Calculations on B1 CdS with r²SCAN yield a thermal expansion contribution to the band gap temperature coefficient at 300 K of -0.01 meV/K, a thermal-expansion term of the zero-point band-gap renormalisation of 0.00 meV and an implicit (lattice dilation) shift of E_g at 300 K from its static-lattice value of 0.00 meV.

Calculations on Mg₂CdS₃ (space group Fdd2, No. 43) with r²SCAN yield a fixed-lattice el-ph contribution to dE_g/dT at 300 K of -0.78 meV/K, a zero-point vibrational correction to the bandgap without lattice expansion of -183 meV and an explicit electron-phonon contribution to the E_g shift at 300 K (zero-point plus thermal) of -351 meV.

Calculations on IrSb₂ (space group P2₁/c, No. 14) with r²SCAN yield a slope of E_g(T) at T = 300 K of -0.56 meV/K, a ΔE_g(ZPR) of -66 meV, a band gap renormalization at 300 K of -193 meV, a thermal shift of the energy gap on going from 0 to 300 K of -127 meV and a mean ε_∞ of 21.10.

When SnS2 (P-3m1) is measured, the electronic permittivity is 5.7 (along c). Calculations on SnS₂ (space group Fd3̄m, No. 227) with r²SCAN yield a slope of E_g(T) at T = 300 K of -0.55 meV/K, a ΔE_g(ZPR) of -129 meV, a band gap renormalization at 300 K of -235 meV, a thermal shift of the energy gap on going from 0 to 300 K of -106 meV and a mean ε_∞ of 6.40.